Simulation summary

Within r²SCAN, B11 AgZr (P4/nmm) is found to have a shear modulus G of 51 GPa and a Young's modulus (Y) of 132 GPa.
KNdO3Pd (C2/m) was studied in HSE (remark: 4f levels left out), where its theoretical minimum direct energy gap equals 2.68 eV.
YInSe (P4/nmm) was studied in r2SCAN+rVV10, where its heat of formation equals -1.31 eV/atom.
Within PBE+D3, a sheet of CdCl2-type CdBr2 (R-3m) (3 layers) is found to have an energy of cleavage of 0.20 J/m2.
Ge4HBr3·2H2O (P1) was studied in r2SCAN+rVV10, where its heat of formation equals -0.59 eV/atom.
Within r²SCAN, CaCd2In (Fm-3m) is found to have a D_calc of 6.56 g cm⁻³, a formation energy ΔEcp relative to the most competing phases of 95 meV/atom, an atomisation energy per atom of 1.95 eV/atom and an electronic DOS g(EF) of 0.33 per eV per atom.
Within r²SCAN, LuO4ScSr (Cmc2_1) is found to have a r2SCAN-calculated ε_inf of 4.08.
Within r2SCAN+U, Fe2Mg2O5 (P2_1/c) is found to have a maximum magnetic moment on an individual atom of 3.90 μ_B, a magnetization of 0.00 T and a FM stabilisation energy against the most favourable competing order of -120 meV per magnetic atom.
Within PBE+SOC, L12 HfRh3 is found to have a N(E) within ~0.2 eV of EF of 0.858 states/eV per atom and an average electron speed at the Fermi level of 4.335 10⁵ m/s.
AlIn2NSb2 (I-4m2) was studied in r²SCAN, where its theoretical energy band gap equals 0.00 eV.
Within r²SCAN, CuDy2RbSe4 (Cmcm) is found to have a heat of formation of -1.76 eV/atom.
molybdenum(VI) dichloride dioxide (Pna2_1) was studied in r²SCAN, where its mean atomic volume equals 22.0 Å3/atom.
Within rev-vdW-DF2, boron nitride (Fmm2) is found to have a mean atomic volume of 9.0 Å3/atom. In experiments on BN (F-43m), the volume is 5.91 Å³/atom (diffraction).
CNNaO (R3m) (under 7.5 GPa) was studied in DFT-LDA, where its direction-averaged hole mass mh (harmonic mean) equals 1.775 m₀.
Within r2SCAN+rVV10, from the optical spectrum, BLiOs (P4/nmm) is found to have a plasma frequency ωp of the free electrons of 3.32 eV.
Within r²SCAN, the (110) surface of NiPtRu2 (P4mm) (9.5 Å thin film) is found to have a N(E) within ~0.2 eV of EF of 1.217 states/eV per atom.